When Ge9Si [I-4m2] (+1.2% shear deformation between [001] and [100]) is calculated with DFT-HSE06 (remark: doubtful: the step to a band edge, which was taken from another method's bands, may not hold here), the calculated E_g is 0.80 eV.
We ran DFT-PBE on Cd4SSeTe2 [P3m1] (+0.75% (0001) biaxial strain) and found that its strain energy E_s is 0.655 meV atom⁻¹ and its average in-plane stress (tensile positive) is 0.520 GPa.
We ran DFT-PBEsol on BaPtP (barium platinum phosphide) [P-6m2] and found that its crystal density is 8.57 g/cc and its electronic density of states at the Fermi level N(E_F) is 0.51 per eV per atom.
We ran DFT-PBEsol on magnesium germanium nitride [R3m] (-0.75% (0001) biaxial strain) and found that its strain energy E_s is 1.520 meV atom⁻¹ and its average in-plane stress (tensile positive) is -2.571 GPa.
We ran PBE+D3(BJ) on a free-standing 2D crystal of gallium(II) sulfide [R-3m] (3 layers thick) and found that its cleaving energy is 0.29 J/m².
When Au2BrCl [Pmma] (gap: HSE06, wavelength: 589, thickness: 500) is calculated with an independent-particle absorption spectrum (r2SCAN+rVV10, shifted to HSE06's gap), the calculated blueshift of the optical absorption onset from the electronic band gap is 0.48 eV, the polarization anisotropy of the absorption onset is 0.38 eV, the absorption coefficient at 589 nm is 0.00 per μm, the photovoltaic efficiency limit for an absorber thickness of 500 nm is 3.7 %, the index of refraction at 589 nm is 2.49 and the Δn at 589 nm is 0.233.
When zincblende aluminum phosphide (+1% (001) biaxial strain) is calculated with revPBE+D3, the directionally averaged hole effective mass (harmonic mean) is 0.343 m_0, the strain energy E_s is 1.609 meV atom⁻¹ and the average in-plane stress (tensile positive) is 1.227 GPa.
When LuYN2 (lutetium yttrium nitride) [P4/mmm] is calculated with DFT-HSE06, the calculated minimum direct band gap is 0.99 eV.
When Ca2MgAl3 intermetallic [R-3m] (pH: 7) is calculated with a Pourbaix diagram (r2SCAN, with tabulated energies of ions and oxides), the Pourbaix decomposition energy at pH 7 and 0 V is 4.46 eV/atom and the proportion of atoms other than O and H forming aqueous or gaseous species at 0 V and pH 7 is 50 %.
We ran DFT-r2SCAN on VPt8 intermetallic [I4/mmm] and found that its crystal density is 19.87 g/cc, its energy relative to competing phases is -31 meV atom⁻¹, its atomisation energy per atom is 5.86 eV/atom and its electronic density of states at the Fermi level N(E_F) is 1.00 per eV per atom.
When NaLi3I4 (sodium lithium iodide) [Pca2_1] is calculated with DFT-r2SCAN, the high-frequency dielectric constant ε_∞ is 2.94.
We ran r2SCAN with spin-orbit coupling on AgHgGaSe3 (silver mercury gallium selenide) [C222_1] and found that its r2SCAN spin splitting at the valence band maximum is 104 meV, its α_R (VBM, r2SCAN) is 0.59 eV Å, its single-axis spin fraction at the valence band edge in r²SCAN is 77 %, its overall uniaxial spin fraction at the valence band maximum in r²SCAN is 64 % and its r2SCAN spin splitting at the conduction band minimum is 0.000 meV.